First-principles data

[HSE] Na3AgU2S6 [#12]: computed E_g = 2.2 eV
[r²SCAN] Cd3V2O8 [Cmce]: energy separation ΔE to the next valence band = 0.04 eV
[GGA-PBEsol] NdNi2Al5 [#71]: mass density = 5.001 g/cm^3, ⟨d_NN⟩ = 2.435 Å, a-axis lattice constant = 3.953 Å, lattice parameter b = 6.949 Å, c-axis lattice parameter = 9.588 Å, average Nd-site bond length (18 nearest neighbors) = 3.345 Å [experiment: a = 3.979 Å (polycrystal, powder XRD, on the paper's own axes)]
[r²SCAN] Sc6Pd5Ge [#71]: CIE 1976 lightness = 68, color coordinate a* = 11, color parameter b* = 16, CIELAB chroma C* = 19
[r²SCAN] LaCo2Zn5 [#71]: ρλ along the worst axis = 23.5 ×10⁻¹⁶ Ω m²
[r²SCAN] Ca2Pt3AuGe4 [#115]: Re(ε) at 633 nm = -9.8, imaginary dielectric function ε_2(633 nm) = 13
[r²SCAN] LuSn2 [#63]: Re(ε) at 633 nm = -4.6, imaginary dielectric function ε_2(633 nm) = 21
[MACE-MPA-0 (machine-learned potential)] Mo2NiCo [#123]: B_0 = 248 GPa